Table 7. First electron affinity of some elements
Element	EA (eV)
iridium	1.56
platinum	2.13
gold	2.31
mercury	unbound